Calculated properties

HSE06 gives nitrogen replacing selenium in orthorhombic HgZn3Se4 (mercury zinc selenide) [Pmn2_1] (Wyckoff site 4b, x = 0.24, y = 0.66, z = 0.36) (remark: further charges may be stable) a transition level ε(+1/-1) measured from the VBM of 0.17 eV and a transition level ε(+1/-1) measured down from the CBM of 1.53 eV.
r2SCAN predicts that monoclinic Sr2YPaN4 (strontium yttrium protactinium nitride) [P2/m] has a mean atomic volume of 16.6 A^3/atom.
r2SCAN gives cubic CrRh3S4 (chromium rhodium sulfide) [P-43m] an E_f of -0.49 eV per atom.
HSE06 predicts that monoclinic BaGa(PO4)2 [C2/m] has a calculated energy gap of 0.00 eV.
r2SCAN gives PuNi3-type ThFe3 (remark: metallic, and in good metals electrons carry most of the heat) a Pugh ratio (K/G) of 2.29, a P-wave velocity VP of 4.10 km s⁻¹, a transverse acoustic velocity of 2.15 km s⁻¹, a Debye velocity of 2.41 km s⁻¹, a θD of 282 K and a minimum lattice thermal conductivity κ_min of 0.73 W/m·K.
r2SCAN predicts that monoclinic ZrPd8In2 intermetallic [C2/m] has a Zr-4d N(EF) per eV per Zr atom of 0.74, a Pd-4d N(EF) per eV per Pd atom of 0.27, an In-5s N(EF) per eV per In atom of 0.11 and an In-5p N(EF) per eV per In atom of 0.39.
r2SCAN predicts that rhombohedral AgMgF3 (silver magnesium fluoride) [R-3] has an ab-plane effective electron mass of 0.61 m_0 and a me*[001] of 0.54 m_0.
r2SCAN predicts that K2Ca4USi4O16 [P-1] has an E_f of -3.17 eV per atom.
r2SCAN predicts that ScCoSn [P-62m] has a total magnetic moment per atom of 0.00 Bohr magnetons per atom.
r2SCAN predicts that tetragonal MnHf4N5 (manganese hafnium nitride) [I4/m] has an elastic stiffness C16 of 16.7 GPa.
r²SCAN+D4 predicts that orthorhombic CsCeCdSe3 (cesium cerium cadmium selenide) [Cmcm] (remark: in its own antiferromagnetic order) has a total magnetic moment per atom of 0.00 Bohr magnetons per atom.
r²SCAN+rVV10 and r²SCAN gives trigonal ZrSeS [P3m1] a ⟨ħω_LO⟩ of 31 meV.
PBEsol predicts that monoclinic TaVSi6C8 [Pm] has an average DOS within approximately ±0.4 eV of the Fermi level of 0.242 states/eV per atom, a spin polarization ratio near the Fermi energy of 0.66 % and a largest local spin magnetic moment μ_spin of 0.403 μB.
r2SCAN gives Pd2PtZn2 [Cmmm] a Pd-4d N(EF) per eV per Pd atom of 0.21, a Pt-5d N(EF) per eV per Pt atom of 0.13 and a Zn-3d N(EF) per eV per Zn atom of 0.008.
r2SCAN gives tetragonal Sr2YAu2 intermetallic [P4/mbm] an electric field gradient (EFG) Vzz at strontium nuclei of -4.34 ×10²¹ V/m², an EFG asymmetry parameter η at the Sr site of 0.07, an absolute value of eQV_zz/h at the strontium nucleus of 32.0 MHz, a highest nuclear quadrupole resonance frequency of strontium of 5.33 MHz, an electric field gradient (EFG) Vzz at yttrium nuclei of 4.20 ×10²¹ V/m² and an EFG asymmetry parameter η at the Y site of 0.00.
PBEsol predicts that orthorhombic CsYZnSe3 (cesium yttrium zinc selenide) [Cmcm] has a mean atomic volume of 29.2 A^3/atom. In experiments on it, the volume is 29.82 Å³/atom (153 K, diffraction).
HSE06 predicts that rhombohedral AgBiP2Se6 [R-3] (structure relaxed with r2SCAN+rVV10) has a calculated energy gap of 2.05 eV. Measurements on AgBiP2Se6 (R-3) find a band gap of 1.6 eV (an indirect gap, at 20 K, by optical transmission, on a thin flake).
r2SCAN predicts that Y6FeGa2 [P-62m] has a logarithmic volume derivative of the magnetic moment of 0.63 and a bulk modulus of elasticity of 56.4 GPa.
r²SCAN+rVV10 predicts that orthorhombic ZnGaSnSb3 (zinc gallium tin antimonide) [Imm2] has an absolute value of eQV_zz/h at the gallium nucleus of 20.1 MHz, a highest nuclear quadrupole resonance frequency of gallium of 10.4 MHz, an electric field gradient (EFG) Vzz at tin nuclei of 4.67 ×10²¹ V/m² and an EFG asymmetry parameter η at the Sn site of 0.54.
r2SCAN predicts that rhombohedral NiRh4Ga3 intermetallic [R-3m] has a calculated energy gap of 0.00 eV.
G0W0@r²SCAN, before the exciton gives orthorhombic Ca2PO3N [Pnma] a calculated G0W0 band gap without excitonic effects of 6.65 eV.
PBEsol with spin–orbit coupling predicts that tetragonal yttrium platinum borocarbide (YPt2B2C) [I4/mmm] has a plasma frequency along the a axis of 4.8 eV and a Drude plasma energy ħω_p in the c direction of 4.7 eV.
r2SCAN gives Sr2MgPtO6 [R-3] an ε″ (interband, 0.5 eV) of 5.9, an ε″ (interband, 0.75 eV) of 3.3, an ε″ (interband, 1 eV) of 6.3, an ε″ (interband, 1.25 eV) of 6.5, an ε″ (interband, 1.5 eV) of 4.3 and an ε″ (interband, 2 eV) of 1.5.
LDA gives CaCoS2O8 [C2/m] (spins parallel) a largest local spin magnetic moment μ_spin of 2.510 μB.
r2SCAN predicts that tetragonal YFe4Al8 intermetallic [I4/mmm] (remark: metallic, and in good metals electrons carry most of the heat) has an electronic thermal conductivity at 300 K from the Wiedemann–Franz law (PBEsol) of 33 W/m·K, a Pugh ratio (K/G) of 1.33, a P-wave velocity VP of 7.15 km s⁻¹, a transverse acoustic velocity of 4.38 km s⁻¹, a Debye velocity of 4.84 km s⁻¹, a θD of 589 K and a minimum lattice thermal conductivity κ_min of 1.5 W/m·K.
MACE-MPA-0 (machine-learned potential) gives trigonal TaSi2C3 [P3m1] a mean atomic volume of 11.8 A^3/atom.
r²SCANh predicts that hexagonal barium aluminate [P6_3] has an E_f of -3.35 eV per atom. Measurements on BaAl2O4 (hexagonal, P63) find a formation enthalpy of -2324.2 kJ/mol, or -3.4412 eV/atom (298 K).
LDA gives lead replacing tin (site 1 of 5) in triclinic Sn5Ge2Si5 [P1] (site fraction 1/10) (remark: doubtful: it includes the strain energy of another functional's geometry) a ΔE_sub of 0.62 eV.
r2SCAN predicts that trigonal CsNaNbF6 (cesium sodium niobium fluoride) [P-31c] has a ΔE_hull of 33 meV per atom, a cohesive energy of the solid of 4.71 eV per atom and a density ρ of 3.24 g cm⁻³.
r2SCAN gives tetragonal YCrAl5 intermetallic [P4/mmm] a total magnetic moment per atom of 0.41 Bohr magnetons per atom.
r²SCAN+rVV10 predicts that amorphous Sb33Te33Se34 (remark: a learned potential made the glass) has a density ρ of 5.549 g cm⁻³, an E of 20.0 GPa, an average bond length of 2.750 Å and a ΔE_form of -0.0830 eV per atom.
MACE-MPA-0 (machine-learned potential) gives tetragonal PdB (palladium boride) [I4_1/amd] (lattice fixed to that of CoB) a C44 of 275.1 GPa, a ν (Hill average) of 0.365, a polycrystalline longitudinal elastic wave velocity vl of 8.598 km s⁻¹, a shear sound speed (polycrystalline) of 3.966 km s⁻¹ and a Debye temperature (elastic) of 669.1 K.